First-principles data

At the r2SCAN+D4 level, the (010) surface of TiSe5 in Cmcm shows a surface ionization energy of 4.9 eV.

At the r2SCAN meta-GGA level, InRhZr2 in P4/mmm shows an absorption of a small sphere in water (400 to 700 nm) of 13 μm²/μm³ and an absorption of a small sphere in water (700 to 1350 nm) of 5.0 μm²/μm³.

According to HSE06 fit to orders, TcTiO4 in I4_1md (transition: Néel) has a mean-field Néel temperature by the fit to orders in HSE06 of 234 K, a Curie-Weiss temperature by the fit to orders in HSE06 of -409 K, a magnon bandwidth by the fit to orders in HSE06 of 44 meV and a magnon speed by the fit to orders in HSE06 of 10.3 km/s.

According to r2SCAN with HSE06 band edges, antisite Al on the Ca sublattice in anorthite (Al2CaSi2O8) in P-1 (Wyckoff position 2i (0.19, 0.08, 0.08), at the chemical potential limit that most favours the defect) has a formation energy with Fermi level in mid gap of 2.17 eV.

At the r2SCAN meta-GGA level, LaMnFeCrN4 in P32 shows a formation energy of -0.7 eV per atom.

According to HSE06 hybrid DFT, a substitutional Pt impurity at the Zr site in amorphous ZrO2 (mean across sites) (remark: this method missed its lab check; a learned potential made the glass) has a vertical level above valence band (charge -1 to 0) of 0.90 eV, a vertical level below conduction band (charge -1 to 0) of 4.31 eV, a vertical level above valence band (charge -1 to -2) of 3.94 eV, a vertical level below conduction band (charge -1 to -2) of 1.27 eV, a vertical level above valence band (charge -2 to -1) of 1.23 eV and a vertical level below conduction band (charge -2 to -1) of 3.98 eV.

According to r2SCAN meta-GGA, Ga3Pt on amorphous Al2O3 (remark: a learned potential made the glass) has a work function of the parted electrode of 4.271 eV and a unrelaxed work of separation of 0.696 J/m².

According to r2SCAN meta-GGA, Sc2YLaS4 in P2/m has a field gradient Vzz (La) of -3.12 ×10²¹ V/m², a field gradient's asymmetry (La) of 0.68, a quadrupole coupling size (La) of 15.5 MHz, a highest NQR line (La) of 3.17 MHz, a field gradient Vzz (Y) of -1.27 ×10²¹ V/m² and a field gradient's asymmetry (Y) of 0.09.

According to HSE06 hybrid DFT, the (001) surface of TlF in Pbcm (outermost layer TlF, subsurface TlF, from the bulk band edges) has a surface ionization energy of 6.2 eV.

According to r2SCAN meta-GGA, Zn2SiO4 in Cmmm has a volume of 10 Å³ per atom. Experimentally, Zn2SiO4 (R-3) has a volume of 12.42 Å³/atom (diffraction).

According to DFT (PBEsol), BiNa2Cs in Pmmn (P = 3 GPa) (remark: doubtful: the result may have an error that comes from the set-up or the analysis) has a lowest optical phonon at the zone centre (negative if imaginary) of 41.27 cm⁻¹.

According to r2SCAN meta-GGA, Hg4In5Te in C2/m has a volume of 28 Å³ per atom.

At the r2SCAN meta-GGA level, ZnMg4O5 in C2/m shows a density of 4.30 g/cm³, an energy above competing phases of 18 meV/atom and a cohesive energy of 4.94 eV/atom.

At the r2SCAN meta-GGA level, Nb4BSe5 in C2/m shows a unscreened plasma energy of free electrons of 2.19 eV, a least unscreened plasma energy over polarisations of 0.82 eV, a lowest plasmon of 20.98 eV, a sunlight absorbed by an opaque piece of 55 %, a daylight through a 10 nm film of 33 % and a width of hyperbolic range of 0.04 eV.

According to r2SCAN+rVV10, C18H14Cl2N2Zn in P-1 has an energy above hull of 175 meV/atom, a cohesive energy of 5.13 eV/atom and a density of 1.68 g/cm³.

At the DFT (PBEsol) level, GaMnHf4 in P4/mcc shows a formation energy of -0.3 eV per atom.

According to r2SCAN+rVV10, Cu2Bi4LaSr3O12 in P1 has a spin polarisation at Fermi level of 1 %.

At the MACE-MPA-0 (machine-learned potential) level, RuCoFeCr in Pmm2 ((4,4) superlattice) shows a formation energy of 0.1 eV per atom.

At the r2SCAN meta-GGA level, SnGa3Ir4La2 in P-4m2 shows an electrons per atom (filled shells, Ga 4s) of 1.2, a band centre from the Fermi level (filled shells, Ga 4s) of -7.04 eV, an electrons per atom (filled shells, Ga 4p) of 2.1, a band centre from the Fermi level (filled shells, Ga 4p) of -3.33 eV, an electrons per atom (filled shells, Sn 5s) of 1.3 and a band centre from the Fermi level (filled shells, Sn 5s) of -8.16 eV.

According to r2SCAN meta-GGA, Mn3VZr2 in R-3m has a colour CIELAB (L*) of 78, a colour CIELAB (a*) of 0.00, a colour CIELAB (b*) of -1 and a colour CIELAB (C*) of 2.

According to r2SCAN+rVV10, amorphous aluminum hafnium lanthanum oxide (Al0.4Hf0.38La0.22O1.69) (remark: a learned potential made the glass) has a Cahill-Pohl minimum thermal conductivity at 300 K of 0.96 W/(m K), a Cahill-Pohl minimum thermal conductivity at high temperature of 1.1 W/(m K), a longitudinal speed of sound of 5.18 km/s and a transverse speed of sound of 2.71 km/s.

According to HSE06 hybrid DFT, AlB2 in P6/mmm (+3% uniaxial strain along [11-20], other dimensions held) has a calculated band gap of 0.0 eV.

At the r2SCAN meta-GGA level, AlAuSc in Pnma shows a mean Bader basin volume (Sc) of 11.6 Å³, a mean Bader basin volume (Au) of 34.4 Å³ and a mean Bader basin volume (Al) of 9.4 Å³.

According to r2SCAN+rVV10, Cd17Ag22S8 in P-4m2 has a shear modulus of 23 GPa and a Young's modulus of 64 GPa.